LiBO2 (P21/c): calculated and measured properties

Density. Calculations give 2.17 g/cm³ with hybrid DFT (HSE06), 2.31 g/cm³ with r2SCAN+rVV10, 2.232 g/cm³ with DFT (PBEsol), 2.09 g/cm³ with DFT (PBE) and 2.24 g/cm³ with DFT (r2SCAN). Measurements give 2.18 g/cm³.

Formation energy. Calculations give -2.477 eV/atom with PBE0, -2.339 eV/atom with revPBE+D3, -2.5 eV/atom with rev-vdW-DF2, -2.516 eV/atom with HSEsol, -2.499 eV/atom with optB86b-vdW, -2.647 eV/atom with DFT (LDA), -2.395 eV/atom with PET-OMat (a learned potential that was trained on PBE), at its own relaxed structure and not DFT's, -2.438 eV/atom with DFT (PBEsol), -2.578 eV/atom with SCAN, -2.547 eV/atom with DFT (r2SCAN), -2.352 eV/atom with MACE-MPA-0 (a learned potential that was trained on PBE), at its own relaxed structure and not DFT's, -2.473 eV/atom with hybrid DFT (HSE06), -2.386 eV/atom with DFT (PBE) and -2.589 eV/atom with optB88-vdW. Measurements give -1019.2 kJ/mol, or -2.6408 eV/atom (formation enthalpy, monoclinic, 298 K) and -246 kcal/mol, or -2.667 eV/atom (formation enthalpy, polycrystal, 298 K, solution calorimetry).

Band gap. Calculations give 7.72 eV with HSE06+D3, 5.81 eV with revTPSS, 5.58 eV with rev-vdW-DF2, 6.44 eV with r2SCAN+rVV10, 8.16 eV with PBE0, 7.18 eV with r2SCANh, 5.55 eV with DFT (LDA), 5.52 eV with DFT (PBEsol), 9.63 eV with GLLB-SC, 7.46 eV with hybrid DFT (HSE06), 9.90 eV with DD-r2SCANH, 5.25 eV with vdW-DF2, 5.24 eV with DFT (PBE) and 5.65 eV with WC. Experiment gives 7.56 eV (optical gap, vacuum-UV transmission cutoff).

Heat capacity at 300 K. Calculations give 60 J/(K mol LiBO2) with PBEsol, quasi-harmonic to first order, at constant pressure, with the electrons' part, if any. Experiment gives 59.8 J/(mol K) (heat capacity, 298.15 K), 60.37 J/(mol K) (heat capacity, 298.15 K), 14.3 cal/(mol K) (heat capacity, 298 K) and 59.8 J/(mol K) (heat capacity, 298.15 K, evaluated compilation).

Volume. Calculations give 9.04 Å³/atom with PET-OMATPES (a learned potential that was trained on r2SCAN), at its own relaxed structure and not DFT's, 9.21 Å³/atom with DFT (r2SCAN), 8.87 Å³/atom with HSE06+D3, 8.57 Å³/atom with DFT (LDA), 9.88 Å³/atom with DFT (PBE), 9.05 Å³/atom with r2SCAN0, 9.26 Å³/atom with optB88-vdW, 8.94 Å³/atom with r2SCAN+rVV10, 9.254 Å³/atom with DFT (PBEsol), 9.757 Å³/atom with PET-OMat-S (machine-learned potential), 9.16 Å³/atom with r2SCANh, 9.54 Å³/atom with PBE0, 9.27 Å³/atom with LAK and 9.19 Å³/atom with PBE+D3. Experiment gives 9.26 Å³/atom (diffraction).